{"compound": "monoclinic Cu4Na3S4", "space_group": "C2/m", "method": "r2SCAN+rVV10", "net magnetic moment μ [Bohr magnetons per atom]": 0.00}
{"compound": "hexagonal AlMoNbC", "space_group": "P-6m2", "method": "SevenNet-0 (machine-learned potential)", "C44 [GPa]": 48.12, "Voigt-Reuss-Hill Poisson ratio ν_VRH": 0.358, "polycrystalline P-wave velocity [km s⁻¹]": 5.856, "isotropic aggregate VS [km s⁻¹]": 2.752, "elastic-constant Debye temperature TD [K]": 380.6}
{"compound": "tetragonal SmNaO2", "space_group": "I41/amd", "method": "HSE06", "remark": "4f moments left out", "net magnetic moment μ [Bohr magnetons per atom]": 0.00}
{"compound": "cubic dirubidium sulfide", "system": "+1.5% uniaxial strain parallel to [001]", "method": "rSCAN", "electron effective mass m* [m0]": 0.35}
{"compound": "alpha-germanium(II) telluride", "method": "mBJ", "calculated bandgap energy [eV]": 0.68, "experiment": "band gap = 0.6 eV (distorted rock salt)"}
{"compound": "L21 GaTiNi2", "method": "r2SCAN", "theoretical density [g/cm3]": 7.87, "E_hull (compound itself excluded from the hull) [meV/atom]": -42, "cohesion energy [eV per atom]": 4.76, "N(EF) [per eV per atom]": 0.84}
{"compound": "monoclinic lutetium orthotantalate", "space_group": "P21", "method": "HSE06", "calculated minimum direct energy gap [eV]": 5.02, "theoretical density [g/cm3]": 10.02, "E_hull (compound itself excluded from the hull) [meV/atom]": 64, "experiment": "LuTaO4 (phase not stated): density = 9.75 g/cm³"}
{"compound": "trigonal Ca2BaSb2", "space_group": "P-3m1", "method": "PBEsol", "electron effective mass m* [m0]": 0.50}
{"compound": "rhombohedral CuBaH", "space_group": "R-3m", "method": "r2SCAN+rVV10", "enthalpy of formation [eV per atom]": -0.23}
{"compound": "rhombohedral PtNiTe2", "space_group": "R3m", "method": "r2SCAN+rVV10", "enthalpy of formation [eV per atom]": -0.24}
{"compound": "hexagonal NaHCl2", "space_group": "P63/mmc", "method": "rev-vdW-DF2", "theoretical density [g/cm3]": 1.67, "E_hull (compound itself excluded from the hull) [meV/atom]": 154}
{"compound": "pyrite-type rhodium diselenide", "method": "PBEsol", "calculated bandgap energy [eV]": 0.00, "experiment": "RhSe2 (phase not stated): optical gap = 0.6 eV (300 K, direct)"}